Calculated properties

Within rVV10, MoTiS2Se2 in #156 (uniaxial strain ε = +1.5% along [11-20]) is found to have a volume of 20.7 Å³/atom.
Within r2SCAN+rVV10, Cu3Cs5I2Cl6 in #63 is found to have a calculated least direct gap of 2.65 eV and a calculated band gap with spin-orbit coupling of 2.63 eV. Measurements on it find an optical gap of 3.74 eV (orthorhombic, 1D chain structure, single crystal, optical measurement).
Within r²SCAN, Pb3InY2 in #65 is found to have a formation energy of -0.53 eV/atom.
FeCa2O3 in #71 was studied in r²SCAN (remark: doubtful), where its elastic Debye temperature equals 565.6 K.
Within r²SCAN, Al2ZnPd4La in #166 is found to have a nearest neighbours (Pd–Zn) of 2.52 Å, a nearest neighbours (Pd–Al) of 2.57 Å and a nearest neighbours (La–Pd) of 3.13 Å.
Within r2SCAN+rVV10, a tetragonal Si3Ge (110) [diamond structure (100)]/cubic RbBr (100) junction is found to have a work of separation of 0.283 J/m², a shortest distance across of 2.60 Å and an interface dipole of 1.14 eV.
Within r²SCAN, Mg6GaSn2 in Immm is found to have a reflectance (450 nm) of 70 %, a reflectance (550 nm) of 52 %, a reflectance (633 nm) of 43 % and a reflectance (650 nm) of 41 %.
the TiSi/InGaAs2 (001) interface was studied in r²SCAN, where its interface energy equals 0.73 J/m².
Within r2SCAN+rVV10 shifted to the HSE06 gap, K4Cu2SbAs in Amm2 is found to have a refractive index at long wavelengths of 2.51, an electronic permittivity of 6.28, a refractive index at 589 nm of 2.99, a birefringence at long wavelengths of 0.370, a birefringence at 589 nm of 0.640 and an onset of direct absorption at 1 per μm of 2.24 eV.
A15 CoV3 was studied in r²SCAN, where its states at the Fermi level equals 0.50 per eV per atom.
Within r2SCAN+rVV10, Fm-3m SrO(100) on P43212 ZnP2(001) is found to have a work of separation of 0.793 J/m², a shortest distance across of 2.04 Å and an interface dipole of -2.49 eV.
Co5Hf2B4 in #69 was studied in r²SCAN, where its states at the Fermi level per eV per atom of its element (Hf 5d) equals 0.60, its states at the Fermi level per eV per atom of its element (Co 3d) equals 0.55 and its states at the Fermi level per eV per atom of its element (B 2p) equals 0.16.
Within r2SCAN+rVV10, Bi12Pt4La in #204 is found to have a mean Bader basin volume (La) of 26.9 Å³, a mean Bader basin volume (Pt) of 24.2 Å³ and a mean Bader basin volume (Bi) of 30.4 Å³.
Pd2YSi2 in #139 was studied in r²SCAN, where its absorption of a small sphere in water (400 to 700 nm) equals 27 μm²/μm³ and its absorption of a small sphere in water (700 to 1350 nm) equals 5.9 μm²/μm³.
Within PBEsol+DMFT, NiBaSb in #198 is found to have a largest lasting moment of a d shell in the paramagnet of 0.110 μB, a largest instantaneous moment of a d shell of 0.930 μB and a mass enhancement of the quasiparticles of 1.312.
Within r²SCAN, Al3VSc2 in #166 is found to have a resistivity times mean free path along worst axis of 94.4 ×10⁻¹⁶ Ω m².
AgCO2N3 in #57 was studied in r²SCAN, where its hole mass (along c) equals 2.3 m_e, its hole mass (along a) equals 10 m_e and its hole mass (along b) equals 18 m_e.
C2H2N2O in #62 (P = 4 GPa) was studied in evGW0@r2SCAN, where its calculated band gap equals 7.09 eV.
Within MACE-MPA-0+D3(BJ) (machine-learned potential), Mg2SrCs2S4 in #12 (-0.8% (001) biaxial strain) (remark: without LO-TO splitting) is found to have a highest zone-center phonon of 361 cm-1.
Within r²SCAN, LaScGe in P4/nmm is found to have a states at the Fermi level per eV per atom of its element (La 5d) of 0.59, a states at the Fermi level per eV per atom of its element (La 4f) of 0.076, a states at the Fermi level per eV per atom of its element (Sc 3d) of 0.88, a states at the Fermi level per eV per atom of its element (Ge 4s) of 0.012 and a states at the Fermi level per eV per atom of its element (Ge 4p) of 0.098.
RhPtAl in Pnma was studied in r²SCAN (remark: metallic, and in good metals electrons carry most of the heat), where its bulk over shear modulus equals 2.58, its longitudinal sound speed equals 5.18 km/s, its transverse sound speed equals 2.62 km/s, its mean sound speed equals 2.93 km/s, its Debye temperature equals 362 K and its minimum lattice thermal conductivity equals 1.0 W/(m K).
Within r²SCAN, AlFe6Te3 in #63 is found to have a density of 6.32 g/cm³, an energy above competing phases of 280 meV/atom, a cohesive energy of 3.74 eV/atom and a states at Fermi level of 0.45 per eV per atom.
Within r²SCAN, TiHfN in #12 is found to have a unscreened plasma energy of free electrons of 3.31 eV, a least unscreened plasma energy over polarisations of 2.56 eV, a lowest plasmon of 15.61 eV, a sunlight absorbed by an opaque piece of 50 %, a daylight through a 10 nm film of 31 % and a width of hyperbolic range of 0.00 eV.
Within r²SCAN, the (001) surface of SrPd2Tl2 in Pnma is found to have a work function of 3.17 eV.